Simulation summary

At the r2SCAN level, La2Pd4GaGe3 (P-4m2) shows a V/N of 19.4 Å³/atom.
According to MACE-MPA-0 (machine-learned potential), Au3Zn (#71) has a V/N of 17.3 Å³/atom. When Au3Zn (Cmce) is measured, the volume is 16.26 Å³/atom (diffraction).
According to r2SCAN, ZrNbWN5 (#61) has a V/N of 13.2 Å³/atom.
According to r2SCAN, CaWON2 (#1) has a V/N of 12.1 Å³/atom.
At the r2SCAN level, Tl3LaTe2O9 (#194) shows a V/N of 16.5 Å³/atom.
According to PBEsol, BaSc4Ga5 (P4/mmm) has a V/N of 20.3 Å³/atom.
At the HSE06 level, RbYbSe2 (#166) (+1% isotropic strain within the (0001) plane) (remark: doubtful: two programs disagree under PBEsol) shows a V/N of 30.0 Å³/atom.
At the SevenNet-l3i5 (machine-learned potential) level, SrBiO3 (#148) shows a V/N of 16.3 Å³/atom. As measured, SrBiO3 (P21/c) has a volume of 15.38 Å³/atom (diffraction).
At the PBEsol level, molybdenum dinitride (#194) ([1-100] axis strained uniaxially by +2.4%) shows a V/N of 9.4 Å³/atom.
According to rev-vdW-DF2, Nb2W2S7Se (P3m1) has a V/N of 18.9 Å³/atom.
At the r2SCAN level, RbKBa5Nb8O26 (#44) shows a V/N of 15.1 Å³/atom.
At the r2SCAN+rVV10 level, Nb5Mn (Cmmm) shows a V/N of 16.6 Å³/atom.
At the r2SCAN level, Pd6BiSe2 (#107) shows a V/N of 18.5 Å³/atom.
At the HSE06+D3 level, HfOsWSe6 (P1) shows a V/N of 19.9 Å³/atom.
At the r2SCAN level, Sr5Rh6Ga6 (#229) shows a V/N of 21.4 Å³/atom.
At the PBEsol level, Cd2HgS2Te (#44) shows a V/N of 27.7 Å³/atom.
According to r2SCAN, CrMnNi6 (P4/mmm) has a V/N of 11.1 Å³/atom.
According to r2SCAN, In4BiSe3 (#139) has a V/N of 26.6 Å³/atom.
At the r2SCAN+D3(BJ) level, MgCuO2 (#67) ([010] axis strained uniaxially by -1.5%) shows a V/N of 9.2 Å³/atom.
According to r2SCANh, ScMg3Al5C6 (P31m) has a V/N of 11.9 Å³/atom.
At the HISS level, BaPbO2 (#123) shows a V/N of 19.2 Å³/atom.
According to r2SCAN+rVV10, Cs3AcBi2Se6 (C2/m) has a V/N of 35.0 Å³/atom.
According to PBEsol, InGa6N7 (R3) has a V/N of 11.9 Å³/atom.
At the r2SCAN level, TiNbC (#166) shows a V/N of 13.7 Å³/atom.
According to PET-OMAD-S (machine-learned potential), CdHg3S4 (#25) has a V/N of 25.2 Å³/atom.
At the r2SCAN level, MgNi4Al3 (#123) shows a V/N of 12.3 Å³/atom.
According to SevenNet-l3i5 (machine-learned potential), Cu3AgGa2Al2Te8 (#5) (+0.8% isotropic strain within the (001) plane) has a V/N of 29.2 Å³/atom.
According to PBEsol, Y2O2S (P63/mmc) has a V/N of 16.1 Å³/atom.
According to r2SCAN, TaPd (#123) has a V/N of 16.0 Å³/atom.
According to optPBE-vdW, CsPbSb (P63mc) has a V/N of 45.0 Å³/atom.
At the r2SCAN level, triclinic magnesium pyrovanadate shows a V/N of 12.1 Å³/atom. When Mg2V2O7 (P-1) is measured, the volume is 12.13 Å³/atom (diffraction).
According to r2SCAN, CaPtO3 (#62) has a V/N of 11.6 Å³/atom. Experimentally, CaPtO3 (Cmcm) has a volume of 11.40 Å³/atom (diffraction).